Laboratory data

formula & method & unit-cell volume \\
\hline
RbDyO2 (α-NaFeO2 type, R-3m, hexagonal axes, Z = 3) & experiment & 203.5 Å³, or 16.96 Å³ per atom \\
K4SrU3O12 (Im-3m, Z = 2, diffraction) & experiment & 649.2 Å³, or 16.23 Å³ per atom \\